Sc2CuGa2 (space group C2/m)
functional: DFT (r2SCAN)
B0: 95 GPa

Ce2Cu2Cd intermetallic (space group Immm, No. 71)
functional: PET-OMat-S (machine-learned potential)
B0: 60 GPa

C13H9CdN5S5 (space group P-1)
functional: r2SCAN+rVV10
B0: 11 GPa

ScTiO3 (space group R-3)
functional: r2SCAN+U
B0: 195 GPa

PbGe8Si3 (space group P3m1, No. 156)
functional: PET-OMAD-S (machine-learned potential)
B0: 63 GPa

neodymium gallium telluride (NdGaTe2) (space group P2_1/m, No. 11)
functional: r2SCAN+rVV10
B0: 54 GPa

Sc5Co4In intermetallic (space group P4/mmm, No. 123)
functional: PET-OMat-S (machine-learned potential)
B0: 92 GPa

Mg5O2(AsO4)2 (space group P-1), no spin
functional: r2SCAN+U
B0: 70 GPa

LaAgZnGa2 (space group I-4m2)
functional: DFT (PBEsol)
B0: 86 GPa

TbPtGa intermetallic (space group Pnma, No. 62)
functional: DFT (r2SCAN)
B0: 123 GPa

MnFe3Ni12 intermetallic (space group P4/mmm, No. 123), in the MnPd3Ni12 lattice
functional: PET-OMat-S (machine-learned potential)
B0: 139 GPa

chi-phase Mo5Re24
functional: DFT (r2SCAN)
B0: 360 GPa

monoclinic gallium telluride
functional: r2SCAN+rVV10
B0: 24 GPa
experimental value: bulk modulus = 36.1 GPa (high-pressure diffraction)

Sc5Si2Sb2 (space group Cmce, No. 64)
functional: r2SCAN+rVV10
B0: 82 GPa

magnesium mercury zinc selenide (MgHgZn2Se4) (space group I-4, No. 82)
functional: DFT (r2SCAN)
B0: 57 GPa

GaAl3AsSb3 (space group R3m, No. 160)
functional: DFT (PBEsol)
B0: 57 GPa